Simulation summary

With DFT-HSE06, we obtain for Nb3O7F (Cmmm) a computed bandgap of 2.21 eV. Measurements on it find a band gap of 3.39 eV (powder, UV-Vis diffuse reflectance). With DFT (LDA), we obtain for a (100)-oriented film of In2Te (thickness t ≈ 9 Å) a computed bandgap of 0.00 eV. Calculations on Pb2CdSnSe2S2 (Pm) ((100) biaxial strain, ε = +0.8%) with DFT-HSE06 yield a computed bandgap of 0.19 eV. With DFT-HSE06, we obtain for K2Tl3NpS6 (C2/m) a computed bandgap of 1.70 eV. With DD-r2SCANH, we obtain for ordered GeS0.5Te0.5 (Cm) a computed bandgap of 0.71 eV. Calculations on CsLaSn2Br8 (P-1) with r2SCAN+rVV10 yield a computed bandgap of 3.12 eV. With DFT-HSE06, we obtain for Gd2CrSbO7 (Imma) a computed bandgap of 3.34 eV. With DFT-HSE06, we obtain for RaBiPtO6 (P312) a computed bandgap of 1.20 eV. With DFT-HSE06, we obtain for NiCo2MnTe6 (R3) a computed bandgap of 0.00 eV. Calculations on LaNiO3 (Imma) with DFT-HSE06 yield a computed bandgap of 0.00 eV. Measurements on LaNiO3 (phase not stated) find a band gap of 0 eV (metallic, no gap). Calculations on LiGdO2 (Pnma) with DFT-HSE06 yield a computed bandgap of 5.96 eV. Calculations on C20H26FNO2 (P1) with DFT-HSE06 yield a computed bandgap of 5.26 eV. Calculations on Ba2CrO3F (P4/nmm) with r2SCAN+U yield a computed bandgap of 2.65 eV. With WC, we obtain for B4Al3NAs6 (R3m) a computed bandgap of 0.00 eV. Calculations on calcium magnesium dioxide (Pmn21) with DFT-r2SCAN yield a computed bandgap of 3.82 eV.